monoclinic RbScCr2O8 (space group C2/m) | r2SCAN meta-GGA | vibrational free energy (50 K) 72 meV/atom | vibrational free energy (100 K) 69 meV/atom | vibrational free energy (200 K) 55 meV/atom | vibrational free energy (298 K) 34 meV/atom | vibrational free energy (600 K) -65 meV/atom | vibrational free energy (1000 K) -250 meV/atom
thorium(100)/barium hydride iodide (001) | r2SCAN+rVV10 | shortest distance across 3.26 Å | interface dipole 0.47 eV
Mo3O8 (space group P21/m) | r2SCAN+U | largest atomic moment 0.43 μB | lead of parallel spins over the best other order -5 meV per magnetic atom
rhombohedral Zn2SnO4 (space group R-3) | r2SCAN with independent particles and HSE06's gap, at 589 nm | birefringence at 589 nm, if that lies below the direct gap 0.024
LiZnP (space group F-43m) | r2SCAN meta-GGA | volume 15.5 Å³ per atom [experiment: volume = 16.08 Å³/atom (diffraction)]
Ti3P-type Nb3Si (space group P4_2/n), As as a dilute alloying solute | r2SCAN meta-GGA (remark: it replaces Si) | heat of solution at saturation -0.17 eV | change of volume 1.4 Å³ per solute atom
tetragonal Pd5SnSe2 (space group I4/mmm) | r2SCAN+rVV10 | elastic constant (C11) 135 GPa | elastic constant (C12) 61.9 GPa | elastic constant (C13) 40.5 GPa | elastic constant (C33) 61.2 GPa | elastic constant (C44) 32.4 GPa | elastic constant (C66) 63.2 GPa
rhombohedral V4W (space group R-3m) | r2SCAN meta-GGA | net magnetic moment 0.00 μB per atom
orthorhombic ScZr2Ni4Ge4 (space group Immm) | r2SCAN meta-GGA | states at the Fermi level per eV per atom of its element (Sc 3d) 0.85 | states at the Fermi level per eV per atom of its element (Zr 4d) 0.50 | states at the Fermi level per eV per atom of its element (Ni 3d) 0.74 | states at the Fermi level per eV per atom of its element (Ge 4s) 0.012 | states at the Fermi level per eV per atom of its element (Ge 4p) 0.26
Ba3Mn2HfO9 (space group P63/mmc), at 300 K | r2SCAN+U | lattice thermal conductivity 6.2 W/(m K) | isotopically pure lattice thermal conductivity 6.3 W/(m K) | lattice thermal conductivity in 100 nm grains 3.8 W/(m K) | lattice thermal diffusivity 2.5 mm²/s | isochoric heat capacity 2.49 MJ/(m³ K) | heat capacity weighted anharmonic linewidth percent of frequency 1.3
monoclinic CsPu2F8 (space group C2/m) | HSE06 hybrid DFT | computed band gap 0.35 eV
monoclinic LiSrBiS3 (space group P2_1/m) | r2SCAN meta-GGA | computed least direct gap 2.26 eV | computed band gap with spin-orbit coupling 1.56 eV
monoclinic MnNiSb6 (space group C2/m) | r2SCAN meta-GGA | electrons per atom (filled shells, Sb 5p) 3.3 | band centre from the Fermi level (filled shells, Sb 5p) -3.33 eV
La2Ni2Zn (space group Cmmm) | r2SCAN meta-GGA | permittivity at 633 nm (ε1) -8.0 | permittivity at 633 nm (ε2) 22
MoMn3Pt12 (space group P4/mmm) | r2SCAN meta-GGA | magnetisation 0.73 T | spin polarisation at Fermi level 24 %
CaCuO2 (space group P4/mmm), +2% uniaxial strain along [100] | HSE06 hybrid DFT | lowest optical phonon at the zone centre (negative if imaginary) 149.6 cm⁻¹
double perovskite Ba2LuRuO6 | DFT (PBEsol) | computed band gap 0.00 eV
monoclinic PdAu2Cu2Zn2 (space group C2/m) | DFT (PBEsol) | lowest optical phonon at the zone centre (negative if imaginary) 67.60 cm⁻¹
non-crystalline NiHfSi (atomic ratio Ni:Hf:Si = 66:28:6) | r2SCAN meta-GGA (remark: a learned potential made the glass; this method failed its lab check) | total thermal conductivity (100 K) 1.88 W/(m K) | total thermal conductivity (150 K) 2.68 W/(m K) | total thermal conductivity (200 K) 3.47 W/(m K) | total thermal conductivity (250 K) 4.25 W/(m K) | total thermal conductivity (400 K) 6.61 W/(m K) | total thermal conductivity (500 K) 8.18 W/(m K)
orthorhombic YCu2Ga5 (space group Immm) | r2SCAN meta-GGA | width of hyperbolic range 0.00 eV | mean interband ε2 from 800 to 2500 nm 49
rhombohedral ScInS2 (space group R-3m) | r2SCAN meta-GGA | computed band gap 0.62 eV
tetragonal BaCaMgSn2 (space group I-4m2) | r2SCAN meta-GGA | colour CIELAB (L*) 73 | colour CIELAB (a*) -1 | colour CIELAB (b*) 1 | colour CIELAB (C*) 1
HfNb2AlC2 (space group P63/mmc) | r2SCAN meta-GGA | quadrupole coupling size (Nb) 26.7 MHz | highest NQR line (Nb) 4.44 MHz | field gradient Vzz (Al) -4.16 ×10²¹ V/m² | field gradient's asymmetry (Al) 0.00 | quadrupole coupling size (Al) 14.7 MHz | highest NQR line (Al) 4.42 MHz
tetragonal Mg2TiO4 (1 1 0) | r2SCAN meta-GGA (remark: on (110), next to Mg and O) | barrier to splitting adsorbed H2 in r2SCAN 0.61 eV | barrier to splitting gaseous H2 in r2SCAN 0.475 eV | transition-state energy for splitting H2 in r2SCAN 0.48 eV
tetragonal La5AgTe8 (space group I-4) | r2SCAN+rVV10 shifted to the HSE06 gap | refractive index at long wavelengths 3.25 | electronic permittivity 10.6 | refractive index at 589 nm 4.28 | birefringence at long wavelengths 0.043 | birefringence at 589 nm 0.247 | onset of direct absorption at 1 per μm 1.78 eV
AgInSiSe4 (space group I-4) | r2SCAN+rVV10 | bulk over shear modulus 2.54 | longitudinal sound speed 3.22 km/s | transverse sound speed 1.64 km/s | mean sound speed 1.84 km/s | Debye temperature 182 K | minimum lattice thermal conductivity 0.40 W/(m K)
BaPdGa3 (space group Cmcm) | r2SCAN meta-GGA | electrons per atom (filled shells, Ga 4p) 2.2 | band centre from the Fermi level (filled shells, Ga 4p) -2.74 eV
tetragonal Mn2FeNiN (space group P4/mmm) | r2SCAN meta-GGA | magnetisation 2.13 T | spin polarisation at Fermi level -34 %
Hf2Bi (space group P63/mmc), (0001) surface | DFT (PBEsol) | work function 4.70 eV
tetragonal MgPtZn2 (space group I4/mmm) | r2SCAN meta-GGA | states at the Fermi level per eV per atom of its element (Pt 5d) 0.13 | states at the Fermi level per eV per atom of its element (Zn 3d) 0.005
bilayer of Ni2SbSe2 | r2SCAN+rVV10 (remark: this method failed a lab check: work of separation) | work of separation 0.500 J/m²
MnNi5P (space group P4/mmm) | r2SCAN meta-GGA (remark: metallic, and in good metals electrons carry most of the heat) | bulk over shear modulus 2.19 | longitudinal sound speed 6.27 km/s | transverse sound speed 3.34 km/s | mean sound speed 3.73 km/s | Debye temperature 494 K | minimum lattice thermal conductivity 1.4 W/(m K)